Simulation summary

| Crystal | Symmetry | Case | Method | Result | experiment |
|---|---|---|---|---|---|
| GaAs with 10^20.7 zinc dopant atoms per cubic centimetre, synthesized at 1000 °C with the anion share set to 0.48 | - | - | r²SCAN | log10 of the holes per cm³ 20.70; log10 of the solubility per cm³ 20.75 | - |
| fluorite-type SrCl2 | Fm-3m | at 3 GPa | PBE | volume 26.9 Å³/atom | SrCl2 (Fm-3m) at ambient pressure: volume 28.23 Å³/atom (diffraction) |
| LiBeP | P4/nmm, #129 | - | r²SCAN+rVV10 | volume 13.0 Å³/atom | volume 13.15 Å³/atom (diffraction) |
| LuPO4 | I41/a | - | r²SCAN | energy of formation -3.18 eV/atom | LuPO4 (I41/amd): formation enthalpy -1956 kJ/mol (powder, 298.15 K, oxide-melt solution calorimetry) |